Calculated properties

Ni2SiGe in Fm-3m (at 4 GPa) was studied in r2SCAN meta-GGA, where its density of states within about 0.2 eV of the Fermi energy equals 0.345 states/eV per atom and its Fermi velocity averaged over the Fermi surface equals 6.720 10⁵ m/s.
Within MGGAC, Pt$_{3}$S$_{4}$ in R$\bar{3}$m, rhombohedral (at 1 GPa) is found to have a density of states within about 0.2 eV of the Fermi energy of 0.278 states/eV per atom.
Within SOGGA, Ti$_{5}$Mo$_{4}$Ir in P4/mmm, tetragonal is found to have a density of states within about 0.2 eV of the Fermi energy of 1.228 states/eV per atom.
HfCd in P4/nmm, tetragonal (on the lattice of HfAg) was studied in HSEsol, where its density of states within about 0.2 eV of the Fermi energy equals 0.412 states/eV per atom and its Fermi velocity averaged over the Fermi surface equals 5.949 10⁵ m/s.
RuPt in P4/mmm, tetragonal (+1.12% shear strain between [001] and [100]) was studied in r2SCAN meta-GGA, where its density of states within about 0.2 eV of the Fermi energy equals 1.331 states/eV per atom, its Fermi velocity averaged over the Fermi surface equals 4.877 10⁵ m/s, its strain energy E$_{s}$ equals 1.240 meV per atom and its shear stress τ equals 2.403 GPa.
The (11$\bar{2}$0) facet of LaAu$_{2}$ZnGa$_{2}$ in P$\bar{3}$m1, trigonal (6.6 Å film) was studied in r2SCAN meta-GGA, where its density of states within about 0.2 eV of the Fermi energy equals 0.663 states/eV per atom.
Within TM, Ag2CuAsTe4 in I-4 is found to have a density of states within about 0.2 eV of the Fermi energy of 0.252 states/eV per atom.
NiGa$_{2}$Al in Cmcm, orthorhombic was studied in GAM, where its density of states within about 0.2 eV of the Fermi energy equals 0.264 states/eV per atom.
Within r2SCAN meta-GGA, DyCu3Ga2 in P6/mmm is found to have a density of states within about 0.2 eV of the Fermi energy of 1.187 states/eV per atom, a spin polarisation near the Fermi level of -66.06 % and a maximum site-projected spin moment of 4.688 μ_B.
Within GGA-PBEsol, Pd2Ge3 in P63/mmc is found to have a density of states within about 0.2 eV of the Fermi energy of 0.350 states/eV per atom.
LaHg$_{3}$Al in I4mm, tetragonal was studied in v2-sregTM, where its density of states within about 0.2 eV of the Fermi energy equals 0.420 states/eV per atom.
Ga$_{3}$InN$_{3}$As in P3m1, trigonal was studied in GGA-PBEsol, where its density of states within about 0.2 eV of the Fermi energy equals 0.156 states/eV per atom.
Within r2SCAN meta-GGA, MoCu2 in I4/mmm (on the lattice of NbCu2) is found to have a density of states within about 0.2 eV of the Fermi energy of 0.645 states/eV per atom, a Fermi velocity averaged over the Fermi surface of 5.025 10⁵ m/s, an orientationally averaged unscreened plasma frequency of 6.399 eV, an ab-plane unscreened plasma frequency of 7.127 eV, a ħω_p,c of 4.610 eV and a mean ρ$_{0}$ × λ over crystal directions of 7.420 10⁻¹⁶ Ω m².
The (0 1 0) facet of Pd$_{3}$As$_{2}$ in Ibam, orthorhombic (5.1 Å film) was studied in r2SCAN meta-GGA, where its density of states within about 0.2 eV of the Fermi energy equals 0.522 states/eV per atom.
CrPt$_{3}$ in Pmmn, orthorhombic was studied in r2SCAN meta-GGA (remark: not the ground state), where its density of states within about 0.2 eV of the Fermi energy equals 1.307 states/eV per atom, its spin polarisation near the Fermi level equals 62.49 % and its maximum site-projected spin moment equals 2.767 μ_B. In experiments on CrPt3 (Pm-3m), the ordered moment is 2.88 μB (for Cr, polarized neutron diffraction).
LaCe$_{2}$In$_{2}$ in Imm2, orthorhombic (-0.8% uniaxial strain along [100]) was studied in r2SCAN meta-GGA, where its density of states within about 0.2 eV of the Fermi energy equals 1.091 states/eV per atom, its spin polarisation near the Fermi level equals 46.38 % and its maximum site-projected spin moment equals 0.923 μ_B.
Within GGA-PBEsol, CuRh$_{3}$ in I4/mmm, tetragonal (on the lattice of IrRh3) is found to have a density of states within about 0.2 eV of the Fermi energy of 1.252 states/eV per atom, a Fermi velocity averaged over the Fermi surface of 2.986 10⁵ m/s, an orientationally averaged unscreened plasma frequency of 5.539 eV, an ab-plane unscreened plasma frequency of 6.295 eV, a ħω_p,c of 3.575 eV and a mean ρ$_{0}$ × λ over crystal directions of 6.360 10⁻¹⁶ Ω m².
Cd$_{4}$LaY in F$\bar{4}$3m, cubic was studied in WC, where its density of states within about 0.2 eV of the Fermi energy equals 0.829 states/eV per atom.
Within GGA-PBEsol, AgCO$_{3}$ in R$\bar{3}$c, rhombohedral (+1% biaxial strain in the (0001) plane) is found to have a density of states within about 0.2 eV of the Fermi energy of 0.493 states/eV per atom, a strain energy E$_{s}$ of 0.792 meV per atom and an average of the two in-plane principal stresses (tension taken as positive) of 1.288 GPa.
ordered In$_{0.5}$GaAl$_{0.5}$PN in P2, monoclinic (+2% uniaxial strain along [010]) was studied in GGA-PBEsol, where its density of states within about 0.2 eV of the Fermi energy equals 0.101 states/eV per atom, its strain energy E$_{s}$ equals 1.791 meV per atom and its uniaxial normal stress (compression negative) equals 1.780 GPa.
Pd$_{2}$Pt$_{4}$Ge$_{3}$ in Amm2, orthorhombic was studied in r2SCAN+rVV10, where its density of states within about 0.2 eV of the Fermi energy equals 0.220 states/eV per atom.
Within TM, CrPd$_{4}$Au$_{3}$ in I4/mmm, tetragonal is found to have a density of states within about 0.2 eV of the Fermi energy of 0.612 states/eV per atom, a spin polarisation near the Fermi level of 50.63 % and a maximum site-projected spin moment of 3.159 μ_B.
BaLaIr$_{2}$Ge$_{2}$ in P4mm, tetragonal was studied in DFT-LDA, where its density of states within about 0.2 eV of the Fermi energy equals 0.580 states/eV per atom.
La2Sc in R32 was studied in GGA-PBEsol, where its density of states within about 0.2 eV of the Fermi energy equals 1.600 states/eV per atom.